DFT results

[r2SCAN+U] jacobsite (MnFe2O4): average atomic volume at 300 K = 11.20 A^3/atom, crystal density (300 K) = 4.88 g/cm³, bulk modulus without zero-point or thermal effects = 172 GPa, bulk modulus K at T = 0 K = 168 GPa, bulk modulus K at T = 300 K = 167 GPa, Cp(300 K) = 138.6 J/(mol K); vs measured: volume = 10.96 Å³/atom (diffraction), density = 4.87 g/cm³ (spinel, X-ray density), bulk modulus = 185 GPa (spinel), heat capacity = 149.22 J/(mol K) (298 K)
[r²SCAN] hexagonal La3CoAlS7 (P63, no. 173): average atomic volume at 300 K = 23.03 A^3/atom, crystal density (300 K) = 4.37 g/cm³, bulk modulus without zero-point or thermal effects = 58 GPa, bulk modulus K at T = 0 K = 57 GPa, bulk modulus K at T = 300 K = 55 GPa, Cp(300 K) = 276 J/(mol K)
[r²SCAN] tetragonal BaZrN2 (P4/nmm, no. 129): average atomic volume at 300 K = 18.44 A^3/atom, crystal density (300 K) = 5.78 g/cm³, bulk modulus without zero-point or thermal effects = 106 GPa, bulk modulus K at T = 0 K = 104 GPa, bulk modulus K at T = 300 K = 102 GPa, Cp(300 K) = 83.2 J/(mol K)
[r²SCAN] cubic SrF2 (Fm-3m): average atomic volume at 300 K = 16.49 A^3/atom, crystal density (300 K) = 4.22 g/cm³, bulk modulus without zero-point or thermal effects = 74 GPa, bulk modulus K at T = 0 K = 72 GPa, bulk modulus K at T = 300 K = 69 GPa, Cp(300 K) = 69.9 J/(mol K); vs measured: volume = 16.26 Å³/atom (diffraction), density = 4.24 g/cm³ (293 K), bulk modulus = 71.3 GPa (fluorite, 295 K, adiabatic, ultrasonic pulse), heat capacity = 69.84 J/(mol K) (fluorite, 298 K)
[r²SCAN] rhombohedral CaRhF6 (R-3, no. 148): average atomic volume at 300 K = 14.89 A^3/atom, crystal density (300 K) = 3.58 g/cm³, bulk modulus without zero-point or thermal effects = 14 GPa, Cp(300 K) = 168.8 J/(mol K)
[r²SCAN] YCu2Ge2 (I4/mmm): average atomic volume at 300 K = 16.92 A^3/atom, crystal density (300 K) = 7.09 g/cm³, bulk modulus without zero-point or thermal effects = 110 GPa, bulk modulus K at T = 0 K = 108 GPa, bulk modulus K at T = 300 K = 104 GPa, Cp(300 K) = 122.0 J/(mol K)
[r2SCAN+rVV10] tungstenite (WS2) (P63/mmc, no. 194): average atomic volume at 300 K = 18.26 A^3/atom, crystal density (300 K) = 7.52 g/cm³, bulk modulus without zero-point or thermal effects = 41 GPa, bulk modulus K at T = 0 K = 40 GPa, bulk modulus K at T = 300 K = 38 GPa, Cp(300 K) = 63.3 J/(mol K); vs measured: volume = 17.68 Å³/atom (diffraction), density = 7.5 g/cm³ (tungstenite, hexagonal, 283 K), bulk modulus = 61 GPa, heat capacity = 63.5 J/(mol K) (298 K)
[r²SCAN] Li2TaNbO6 (R3): average atomic volume at 300 K = 10.72 A^3/atom, crystal density (300 K) = 5.95 g/cm³, bulk modulus without zero-point or thermal effects = 124 GPa, bulk modulus K at T = 0 K = 118 GPa, bulk modulus K at T = 300 K = 115 GPa, Cp(300 K) = 193 J/(mol K)
[r²SCAN] cubic Ga3AlP4 (P-43m, no. 215): average atomic volume at 300 K = 20.49 A^3/atom, crystal density (300 K) = 3.65 g/cm³, bulk modulus without zero-point or thermal effects = 88 GPa, bulk modulus K at T = 0 K = 87 GPa, bulk modulus K at T = 300 K = 86 GPa, Cp(300 K) = 172.0 J/(mol K)
[r2SCAN+U] hexagonal Ba2CrNbO6 (P63/mmc, no. 194): average atomic volume at 300 K = 13.65 A^3/atom, crystal density (300 K) = 6.27 g/cm³, bulk modulus without zero-point or thermal effects = 149 GPa, bulk modulus K at T = 0 K = 145 GPa, bulk modulus K at T = 300 K = 142 GPa, Cp(300 K) = 203 J/(mol K)
[r2SCAN+rVV10] cubic In4AsP3 (P-43m, no. 215): average atomic volume at 300 K = 26.27 A^3/atom, crystal density (300 K) = 4.96 g/cm³, bulk modulus without zero-point or thermal effects = 68 GPa, bulk modulus K at T = 0 K = 67 GPa, bulk modulus K at T = 300 K = 66 GPa, Cp(300 K) = 183.2 J/(mol K)
[r²SCAN] wolframite InTaO4: average atomic volume at 300 K = 12.18 A^3/atom, crystal density (300 K) = 8.17 g/cm³, bulk modulus without zero-point or thermal effects = 190 GPa, bulk modulus K at T = 0 K = 186 GPa, bulk modulus K at T = 300 K = 185 GPa, Cp(300 K) = 114.0 J/(mol K); vs measured: volume = 11.98 Å³/atom (diffraction), bulk modulus = 179 GPa (wolframite)
[r²SCAN] trigonal BaGe4O9 (P321, no. 150): average atomic volume at 300 K = 13.43 A^3/atom, crystal density (300 K) = 5.05 g/cm³, bulk modulus without zero-point or thermal effects = 99 GPa, bulk modulus K at T = 0 K = 97 GPa, bulk modulus K at T = 300 K = 96 GPa, Cp(300 K) = 252 J/(mol K); vs measured: BaGe4O9 (P3): volume = 13.17 Å³/atom (diffraction); BaGe4O9 (hexagonal): density = 5.09 g/cm³
[r²SCAN] Ta4N5 (I4/m): average atomic volume at 300 K = 11.26 A^3/atom, crystal density (300 K) = 13.01 g/cm³, bulk modulus without zero-point or thermal effects = 310 GPa, bulk modulus K at T = 0 K = 304 GPa, bulk modulus K at T = 300 K = 300 GPa, Cp(300 K) = 171.0 J/(mol K)
[r²SCAN] zinc-blende ZnS (F-43m): average atomic volume at 300 K = 19.74 A^3/atom, crystal density (300 K) = 4.10 g/cm³, bulk modulus without zero-point or thermal effects = 79 GPa, bulk modulus K at T = 0 K = 77 GPa, bulk modulus K at T = 300 K = 76 GPa, Cp(300 K) = 45.2 J/(mol K); vs measured: volume = 19.09 Å³/atom (diffraction), density = 4.09 g/cm³ (α, cubic, 293 K), bulk modulus = 76 GPa (zincblende), heat capacity = 46 J/(mol K) (sphalerite)
[r²SCAN] 2H-CuAlO2 (P63/mmc): average atomic volume at 300 K = 10.01 A^3/atom, crystal density (300 K) = 5.08 g/cm³, bulk modulus without zero-point or thermal effects = 181 GPa, bulk modulus K at T = 0 K = 176 GPa, bulk modulus K at T = 300 K = 174 GPa, Cp(300 K) = 71.2 J/(mol K); vs measured: volume = 9.99 Å³/atom (diffraction); CuAlO2 (R-3m): bulk modulus = 200 GPa (high-pressure X-ray diffraction); CuAlO2 (rhombohedral, R-3m): density = 5.104 g/cm³ (X-ray)
[r²SCAN] rhombohedral In6WO12 (R-3, no. 148): average atomic volume at 300 K = 12.44 A^3/atom, crystal density (300 K) = 7.48 g/cm³, bulk modulus without zero-point or thermal effects = 174 GPa, bulk modulus K at T = 0 K = 170 GPa, bulk modulus K at T = 300 K = 168 GPa, Cp(300 K) = 376 J/(mol K); vs measured: volume = 12.19 Å³/atom (diffraction)
[r²SCAN] monoclinic YAl7N8 (Cm, no. 8): average atomic volume at 300 K = 11.38 A^3/atom, crystal density (300 K) = 3.56 g/cm³, bulk modulus without zero-point or thermal effects = 188 GPa, bulk modulus K at T = 0 K = 183 GPa, bulk modulus K at T = 300 K = 182 GPa, Cp(300 K) = 258 J/(mol K)
[r2SCAN+rVV10] cubic In3AlSb4 (P-43m, no. 215): average atomic volume at 300 K = 33.37 A^3/atom, crystal density (300 K) = 5.34 g/cm³, bulk modulus without zero-point or thermal effects = 49 GPa, bulk modulus K at T = 0 K = 48 GPa, bulk modulus K at T = 300 K = 48 GPa, Cp(300 K) = 191.2 J/(mol K)
[r²SCAN] B1 HfN: average atomic volume at 300 K = 11.69 A^3/atom, crystal density (300 K) = 13.67 g/cm³, bulk modulus without zero-point or thermal effects = 282 GPa, bulk modulus K at T = 0 K = 276 GPa, bulk modulus K at T = 300 K = 273 GPa, Cp(300 K) = 41.0 J/(mol K); vs measured: volume = 11.53 Å³/atom (diffraction), density = 13.8 g/cm³ (NaCl type, X-ray density), bulk modulus = 260 GPa, heat capacity = 40.4 J/(mol K)
[r²SCAN] orthorhombic MgZnO2 (Pmc21, no. 26): average atomic volume at 300 K = 11.92 A^3/atom, crystal density (300 K) = 4.24 g/cm³, bulk modulus without zero-point or thermal effects = 136 GPa, bulk modulus K at T = 0 K = 132 GPa, bulk modulus K at T = 300 K = 132 GPa, Cp(300 K) = 76.8 J/(mol K)
[r²SCAN] orthorhombic BiCuO3 (Pnma, no. 62): average atomic volume at 300 K = 14.57 A^3/atom, crystal density (300 K) = 7.30 g/cm³, bulk modulus without zero-point or thermal effects = 43 GPa, bulk modulus K at T = 0 K = 42 GPa, bulk modulus K at T = 300 K = 41 GPa, Cp(300 K) = 97.5 J/(mol K)
[r²SCAN] Co4N (Pm-3m): average atomic volume at 300 K = 10.29 A^3/atom, crystal density (300 K) = 8.06 g/cm³, bulk modulus without zero-point or thermal effects = 228 GPa, bulk modulus K at T = 0 K = 222 GPa, electronic part of the specific heat = 3.5 J/(mol K)
[r²SCAN] tetragonal TaPd (P4/nmm, no. 129): average atomic volume at 300 K = 16.51 A^3/atom, crystal density (300 K) = 14.45 g/cm³, bulk modulus without zero-point or thermal effects = 220 GPa, bulk modulus K at T = 0 K = 218 GPa, bulk modulus K at T = 300 K = 213 GPa, Cp(300 K) = 49.4 J/(mol K)
[r²SCAN] rutile MgF2 (P42/mnm): average atomic volume at 300 K = 11.01 A^3/atom, crystal density (300 K) = 3.13 g/cm³, bulk modulus without zero-point or thermal effects = 105 GPa, bulk modulus K at T = 0 K = 100 GPa, bulk modulus K at T = 300 K = 99 GPa, Cp(300 K) = 61.2 J/(mol K); vs measured: volume = 10.73 Å³/atom (diffraction), density = 3.18 g/cm³ (Irtran 1), bulk modulus = 101.9 GPa (298 K, ultrasonic pulse superposition), heat capacity = 61.59 J/(mol K) (sellaite, 298 K)
[r²SCAN] Ba5Ta4O15 (P-3m1): average atomic volume at 300 K = 14.56 A^3/atom, crystal density (300 K) = 7.84 g/cm³, bulk modulus without zero-point or thermal effects = 126 GPa, bulk modulus K at T = 0 K = 123 GPa, bulk modulus K at T = 300 K = 120 GPa, Cp(300 K) = 492 J/(mol K); vs measured: volume = 14.23 Å³/atom (diffraction)
[r²SCAN] fcc Ca (Fm-3m, no. 225): average atomic volume at 300 K = 43.93 A^3/atom, crystal density (300 K) = 1.52 g/cm³, bulk modulus without zero-point or thermal effects = 18 GPa, bulk modulus K at T = 0 K = 18 GPa, bulk modulus K at T = 300 K = 17 GPa, Cp(300 K) = 25.5 J/(mol K); vs measured: volume = 43.63 Å³/atom (299 K, diffraction), density = 1.55 g/cm³ (α, 300 K), bulk modulus = 17 GPa (fcc), heat capacity = 25.94 J/(mol K) (300 K)
[r²SCAN] orthorhombic LaMg2Pd (Cmcm, no. 63): average atomic volume at 300 K = 24.13 A^3/atom, crystal density (300 K) = 5.06 g/cm³, bulk modulus without zero-point or thermal effects = 56 GPa, bulk modulus K at T = 0 K = 55 GPa, bulk modulus K at T = 300 K = 53 GPa, Cp(300 K) = 98.4 J/(mol K)
[r²SCAN] orthorhombic InGaN2 (Pmc21, no. 26): average atomic volume at 300 K = 13.45 A^3/atom, crystal density (300 K) = 6.56 g/cm³, bulk modulus without zero-point or thermal effects = 165 GPa, bulk modulus K at T = 0 K = 161 GPa, bulk modulus K at T = 300 K = 160 GPa, Cp(300 K) = 74.8 J/(mol K)
[r²SCAN] orthorhombic MgGeN2 (Pna21, no. 33): average atomic volume at 300 K = 11.85 A^3/atom, crystal density (300 K) = 4.38 g/cm³, bulk modulus without zero-point or thermal effects = 162 GPa, bulk modulus K at T = 0 K = 158 GPa, bulk modulus K at T = 300 K = 157 GPa, Cp(300 K) = 68.8 J/(mol K); vs measured: density = 4.41 g/cm³ (X-ray density, X-ray powder diffraction)
[r2SCAN+rVV10] SnS2 (R-3m): average atomic volume at 300 K = 23.36 A^3/atom, crystal density (300 K) = 4.33 g/cm³, bulk modulus without zero-point or thermal effects = 25 GPa, bulk modulus K at T = 0 K = 24 GPa, bulk modulus K at T = 300 K = 22 GPa, Cp(300 K) = 68.1 J/(mol K); vs measured: SnS2 (P-3m1): density = 4.5 g/cm³ (288 to 298 K), heat capacity = 70.1 J/(mol K) (298.15 K); SnS2 (berndtite, P-3m1): bulk modulus = 29 GPa (single crystal, linear P-V fit to 5 GPa, static compression)
[r²SCAN] orthorhombic YWB4 (Pbam, no. 55): average atomic volume at 300 K = 10.70 A^3/atom, crystal density (300 K) = 8.17 g/cm³, bulk modulus without zero-point or thermal effects = 228 GPa, bulk modulus K at T = 0 K = 223 GPa, bulk modulus K at T = 300 K = 221 GPa, Cp(300 K) = 99.0 J/(mol K)